Calculated properties

| compound | symmetry | case | functional | mean atomic volume [Å^3/atom] | experimental value |
|---|---|---|---|---|---|
| Te6ICl2 | Cm | - | r²SCAN+rVV10 | 34 | - |
| perovskite cesium cadmium fluoride | - | - | PBEsol | 18 | - |
| FeGaAs2 | I-42d | - | r2SCAN | 22 | - |
| tetragonal tin(II) fluoride | - | - | r²SCAN+rVV10 | 17 | SnF2 (P212121): volume = 18.11 Å³/atom (diffraction) |
| zinc-blende GaAs | F-43m | at 2 GPa | GFN1-xTB (tight binding) | 23 | GaAs (F-43m) at ambient pressure: volume = 22.59 Å³/atom (diffraction) |
| zinc-blende GaP | F-43m | -1.2% biaxial strain in the (001) plane | PET-OMAD-S (machine-learned potential) | 20 | unstrained GaP (F-43m): volume = 20.24 Å³/atom (diffraction) |
| GdPdHg | P-62m | - | r2SCAN | 22 | - |
| Fe2ZnP2 | P-4m2 | - | r²SCAN+rVV10 | 16 | - |
| Na3In2Sn2Bi | Cmcm | - | LDA | 28 | - |
| ordered Mg0.5Zn0.5Se | P3m1 | - | LDA | 23 | - |
| Mg3ZnO4 | P4/mmm | -0.8% biaxial strain in the (001) plane | PBEsol | 9 | - |
| LiGaO2 | I41/amd | - | r2SCAN | 9 | LiGaO2 (Pna21): volume = 10.75 Å³/atom (diffraction) |
| rock salt scandium monosulfide | Fm-3m | - | PBE | 18 | volume = 17.23 Å³/atom (diffraction) |
| ordered Ti0.25Zr0.75N | I4/mmm | - | MACE-MPA-0 (machine-learned potential) | 12 | - |
| alpha-germanium monotelluride | - | under biaxial strain of -1% in the (0001) plane | PBEsol | 26 | unstrained GeTe (Fm-3m): volume = 27.16 Å³/atom (diffraction) |
| NiCaC | P4_2/mmc | - | r2SCAN | 16 | - |
| ordered CdS0.5Se0.5 | P-6m2 | - | revPBE | 23 | - |
| Ca4F7 | Immm | - | r²SCAN+rVV10 | 15 | - |
| CaMg2Rh | Cmcm | - | r2SCAN | 22 | - |
| Pa7LiP4S12 | P1 | - | r²SCAN+rVV10 | 23 | - |
| NpF5 (neptunium pentafluoride) | I4/m | - | r2SCAN | 16 | - |
| ZrAsTe | Immm | - | vdW-DF3-opt2 | 23 | - |
| In3BS3 | P2_1/m | - | r2SCAN | 27 | - |
| HfLiF5 | C2/c | - | r2SCAN | 13 | - |
| BiAcBa2O6 | Fm-3m | - | HSE06 | 18 | - |
| GaAl2NP2 | P3m1 | -2.25% biaxial strain in the (0001) plane | PET-MAD-S 1.6 (machine-learned potential) | 16 | - |
| GeSiO4 | I-4 | - | PBE | 16 | - |
| B32 ZnLi | - | - | PW91 | 15 | volume = 15.14 Å³/atom (diffraction) |
| ZrTiO4 | I-4m2 | +2.4% uniaxial strain along [110] | LDA | 13 | - |
| TcMnSr2O6 | I4/mmm | - | r²SCAN+U | 12 | - |
| InAg | P-6m2 | - | PBEsol | 20 | - |
| Tl8Rb2S5 | I422 | - | r²SCAN+rVV10 | 30 | - |